DFT results

Within r2SCAN+U, triclinic BiMn(BO₃)₂ in #2 is found to have a shear modulus of 61.5 GPa, a Young's modulus of 162 GPa, a Poisson ratio of 0.32, a density of 5.82 g/cm³, a hydrostatic bulk modulus of 139 GPa and a universal anisotropy index of 1.3.

Within r²SCAN, W3MoB4 in Imm2 is found to have a shear modulus of 220 GPa, a Young's modulus of 547 GPa, a Poisson ratio of 0.24, a density of 13.9 g/cm³, a hydrostatic bulk modulus of 353 GPa and a universal anisotropy index of 0.12.

Within r²SCAN, orthorhombic CaLaIr₂Al in #44 is found to have a shear modulus of 39.6 GPa, a Young's modulus of 105 GPa, a Poisson ratio of 0.33, a density of 9.18 g/cm³, a hydrostatic bulk modulus of 99.4 GPa and a universal anisotropy index of 0.52.

tetragonal Ti₃RhPt₂ in #123 was studied in r²SCAN, where its shear modulus equals 81.3 GPa, its Young's modulus equals 216 GPa, its Poisson ratio equals 0.33, its density equals 11.6 g/cm³, its hydrostatic bulk modulus equals 207 GPa and its universal anisotropy index equals 0.60.

rhombohedral MgSnF₆ in #148 (no spin) was studied in r²SCAN, where its shear modulus equals 32.1 GPa and its Young's modulus equals 65.8 GPa.

Within r²SCAN, monoclinic Zn₂In₂Ga₃ in #12 is found to have a shear modulus of 10.6 GPa, a Young's modulus of 29.8 GPa, a Poisson ratio of 0.41, a density of 6.94 g/cm³, a hydrostatic bulk modulus of 53.6 GPa and a universal anisotropy index of 2.3.

Within r²SCAN, orthorhombic Mg₂ZnTe₃ in #36 is found to have a shear modulus of 16 GPa and a Young's modulus of 42 GPa.

Within r²SCAN, Nb2V2CoNi in Amm2 is found to have a shear modulus of 76.3 GPa, a Young's modulus of 203 GPa, a Poisson ratio of 0.33, a density of 8.10 g/cm³, a hydrostatic bulk modulus of 195 GPa and a universal anisotropy index of 0.04.

Within r²SCAN, trirutile-type Al₂TeO₆ is found to have a shear modulus of 147 GPa and a Young's modulus of 362 GPa.

Fe3S2Cl5 in Imm2 was studied in r2SCAN+U+rVV10, where its shear modulus equals 10 GPa and its Young's modulus equals 27 GPa.

Li2AgIn in F-43m was studied in r²SCAN, where its shear modulus equals 21 GPa and its Young's modulus equals 56 GPa.

orthorhombic Ti₄BC₂ in #63 was studied in r²SCAN, where its shear modulus equals 133 GPa, its Young's modulus equals 329 GPa, its Poisson ratio equals 0.24, its density equals 4.64 g/cm³, its hydrostatic bulk modulus equals 208 GPa and its universal anisotropy index equals 0.16.

orthorhombic Cu₃VTe₂Se₂ in #35 was studied in r²SCAN, where its shear modulus equals 22.4 GPa, its Young's modulus equals 56.0 GPa, its Poisson ratio equals 0.25, its density equals 5.73 g/cm³, its hydrostatic bulk modulus equals 37.0 GPa and its universal anisotropy index equals 0.07.

orthorhombic GeSF₂ in #52 was studied in r2SCAN+rVV10, where its shear modulus equals 7.6 GPa, its Young's modulus equals 18.7 GPa, its Poisson ratio equals 0.23, its density equals 3.24 g/cm³, its hydrostatic bulk modulus equals 11.3 GPa and its universal anisotropy index equals 3.3.

hexagonal Cr₂ZnC in #194 was studied in r²SCAN, where its shear modulus equals 113 GPa, its Young's modulus equals 270 GPa, its Poisson ratio equals 0.20, its density equals 6.67 g/cm³, its hydrostatic bulk modulus equals 150 GPa and its universal anisotropy index equals 0.05.

orthorhombic Ag₂CdGeSe₄ in #31 was studied in r2SCAN+rVV10, where its shear modulus equals 13 GPa and its Young's modulus equals 35 GPa.

orthorhombic Li₅AgO₄ in #70 was studied in r²SCAN, where its shear modulus equals 44 GPa and its Young's modulus equals 113 GPa.

orthorhombic Mn₅Ni in #38 was studied in r²SCAN, where its shear modulus equals 57.9 GPa, its Young's modulus equals 144 GPa, its Poisson ratio equals 0.25, its density equals 6.88 g/cm³, its hydrostatic bulk modulus equals 95.3 GPa and its universal anisotropy index equals 0.37.

Within r²SCAN, orthorhombic Ca₄PtZn₃ in #25 is found to have a shear modulus of 18.9 GPa, a Young's modulus of 49.0 GPa, a Poisson ratio of 0.30, a density of 4.54 g/cm³, a hydrostatic bulk modulus of 39.8 GPa and a universal anisotropy index of 0.43.

monoclinic ordered Ta₀.₅Nb₀.₅Co in #11 was studied in r²SCAN, where its shear modulus equals 80.5 GPa, its Young's modulus equals 213 GPa, its Poisson ratio equals 0.33, its density equals 11.4 g/cm³, its hydrostatic bulk modulus equals 204 GPa and its universal anisotropy index equals 2.0.

Within r²SCAN, tetragonal Y₂Pt₃AgGe₄ in #115 is found to have a shear modulus of 32.6 GPa, a Young's modulus of 90.4 GPa, a Poisson ratio of 0.39, a density of 10.3 g/cm³, a hydrostatic bulk modulus of 133 GPa and a universal anisotropy index of 0.57.

tetragonal La₂PdGa₇ in #99 was studied in r²SCAN, where its shear modulus equals 36.8 GPa, its Young's modulus equals 96.1 GPa, its Poisson ratio equals 0.31, its density equals 7.19 g/cm³, its hydrostatic bulk modulus equals 82.0 GPa and its universal anisotropy index equals 0.23.

Within r2SCAN+rVV10, Ca(OH)₂-II is found to have a shear modulus of 37 GPa and a Young's modulus of 92 GPa. When Ca(OH)2 (P-3m1) is measured, the shear modulus is 21.2 GPa (single crystal, Brillouin scattering) and the Young's modulus is 51.4 GPa (single crystal, Brillouin scattering).

Within r²SCAN, C14 ZrOs₂ is found to have a shear modulus of 97.4 GPa, a Young's modulus of 262 GPa, a Poisson ratio of 0.34, a density of 15.6 g/cm³, a hydrostatic bulk modulus of 280 GPa and a universal anisotropy index of 0.13.

Within r2SCAN+U, V5W3O20 in P1 is found to have a shear modulus of 52.4 GPa, a Young's modulus of 137 GPa, a Poisson ratio of 0.31, a density of 5.27 g/cm³, a hydrostatic bulk modulus of 113 GPa and a universal anisotropy index of 0.72. Experimentally, V5W3O20 (monoclinic, R-Nb2O5 type, C2/m) has a density of 5.21 g/cm³ (X-ray density).

Within r²SCAN, La2In3Sn3 in Pmmm is found to have a shear modulus of 26 GPa and a Young's modulus of 68 GPa.

Within r²SCAN, hexagonal SrSi₂ in #194 is found to have a shear modulus of 30 GPa and a Young's modulus of 77 GPa.

Within r2SCAN+U, tetragonal MnGe₂O₆ in #136 is found to have a shear modulus of 144 GPa and a Young's modulus of 363 GPa.

Within r²SCAN, hexagonal Ta₂V₃Si in #194 is found to have a shear modulus of 76 GPa and a Young's modulus of 203 GPa.

triclinic C₁₈H₃₄CoN₄O₁₄ in #2 was studied in r2SCAN+rVV10, where its shear modulus equals 7.4 GPa, its Young's modulus equals 19.6 GPa, its Poisson ratio equals 0.32, its density equals 1.59 g/cm³, its hydrostatic bulk modulus equals 16.2 GPa and its universal anisotropy index equals 1.9.

Within r²SCAN, tetragonal BiScO₄ in #109 is found to have a shear modulus of 75 GPa and a Young's modulus of 196 GPa.

EuIn2As2 in P63/mmc was studied in r2SCAN+rVV10, where its shear modulus equals 32.0 GPa, its Young's modulus equals 80.1 GPa, its Poisson ratio equals 0.25, its density equals 6.45 g/cm³, its hydrostatic bulk modulus equals 54.0 GPa and its universal anisotropy index equals 0.02. In experiments on it, the density is 6.438 g/cm³ (hexagonal, single crystal, 90 K, calculated from X-ray cell).